DFT results

L21 Co2FeSi; PBE0; a: 5.612 Å [experiment: a = 5.64 Å (bulk)]
WMoC (space group No. 164); DFT (r2SCAN); a: 3.051 Å; lattice constant c: 9.305 Å; mass per unit volume: 12.92 g/cm³; average nearest-neighbor distance: 2.113 Å; shortest nearest-neighbor distance: 2.108 Å
Au3Cu (space group P4/mmm); DFT (r2SCAN); a: 2.917 Å; lattice constant c: 7.536 Å; mass per unit volume: 16.95 g/cm³; average nearest-neighbor distance: 2.729 Å
WMo3Se8 (space group No. 187); HSE06+D3; a: 3.264 Å; lattice constant c: 26.22 Å; mass per unit volume: 7.575 g/cm³; average nearest-neighbor distance: 2.508 Å; distance from molybdenum to the closest atom in its first coordination shell: 2.506 Å; distance from Mo to its farthest first-shell neighbor: 2.506 Å
RhAl3 (space group No. 136), Ge substitutional on Al (2-fold site), on 1 of 24 sublattice sites; DFT (r2SCAN); a: 6.510 Å; lattice constant c: 6.377 Å; avg. dopant–NN distance (2 neighbors): 2.484 Å; atomic volume change ΔΩ/Ω0: 0.037 %
LuPd3 (space group Pm-3m); PBE+D3; a: 4.032 Å [experiment: a = 4.029 Å (diffraction)]
BiVO2(SeO3)2 (space group P21/c); HSEsol; a: 6.761 Å; b: 7.068 Å; lattice constant c: 26.989 Å; interaxial angle β: 90.35 °
α-strontium phosphate (space group No. 166); revPBE+D3; a: 5.412 Å; lattice constant c: 19.849 Å [experiment: a = 5.388, c = 19.786 Å (300 K, diffraction)]
BaMn2As2 (space group I4/mmm); DFT (PBEsol); a: 4.005 Å; lattice constant c: 13.018 Å [experiment: a = 4.169, c = 13.473 Å (tetragonal ThCr2Si2-type, single crystal, 293 K, single-crystal x-ray diffraction)]
V3Pd (space group No. 65); DFT (r2SCAN); a: 3.077 Å; b: 4.280 Å; lattice constant c: 8.275 Å; mass per unit volume: 7.900 g/cm³; average nearest-neighbor distance: 2.547 Å
Zr4PtGa (space group No. 97); DFT (r2SCAN); a: 6.710 Å; lattice constant c: 5.403 Å; mass per unit volume: 8.597 g/cm³; average nearest-neighbor distance: 2.813 Å
CsSnFBr2 (space group P21/m); hybrid DFT (HSE06); a: 8.746 Å; b: 4.470 Å; lattice constant c: 8.881 Å; mass per unit volume: 4.312 g/cm³; average nearest-neighbor distance: 2.638 Å; β (conventional cell): 107.3 °